α-BBO (BBO) by r²SCAN+rVV10 -> net spin moment 0.00 μ_B/atom
triclinic N10H4B12F10 [P1] by DFT (r2SCAN) -> computed band gap 4.60 eV
trigonal ThNa2Sb2 [P-3m1] by hybrid DFT (HSE06) -> computed smallest valence-to-conduction band separation at the same k-point 1.61 eV
monoclinic NaB2F7 [C2] by DFT (r2SCAN) -> bulk modulus 7 GPa
orthorhombic VBiCa2O6 [Cmc2_1] by r²SCAN+rVV10 -> mass density 5.02 g/cc, signed distance to the hull of all other phases (positive above) -41 meV atom⁻¹, atomisation energy per atom 5.65 eV atom⁻¹
orthorhombic Cs2Na3C2N7 [Fmmm] by DFT (r2SCAN) (remark: without LO-TO splitting) -> highest-frequency Γ mode without LO–TO splitting 2155 cm-1
cubic cadmium peroxide [Pa-3] by DFT (r2SCAN) -> mass density 6.39 g/cc, signed distance to the hull of all other phases (positive above) 177 meV atom⁻¹, atomisation energy per atom 2.92 eV atom⁻¹
rhombohedral AgTlTe [R-3m] by r²SCAN+rVV10 -> mass density 8.27 g/cc, signed distance to the hull of all other phases (positive above) 74 meV atom⁻¹, atomisation energy per atom 2.84 eV atom⁻¹
beta-zirconium nitride chloride, external pressure of 4.5 GPa by PET-OMat-S+D3(BJ) (machine-learned potential) -> volume per atom 15.9 Å^3/atom; vs experiment: ZrNCl (R-3m) at ambient pressure: volume = 17.29 Å³/atom (diffraction)
orthorhombic Bi4Sr3Li4 [Immm] by r²SCAN+rVV10 -> net spin moment 0.00 μ_B/atom
trigonal Mg2BaN2 [P-3m1] by DFT (PBE) -> mass density 4.43 g/cc, signed distance to the hull of all other phases (positive above) 77 meV atom⁻¹, atomisation energy per atom 3.65 eV atom⁻¹
ScAlN2 [P3m1] by PW91 -> volume per atom 12.6 Å^3/atom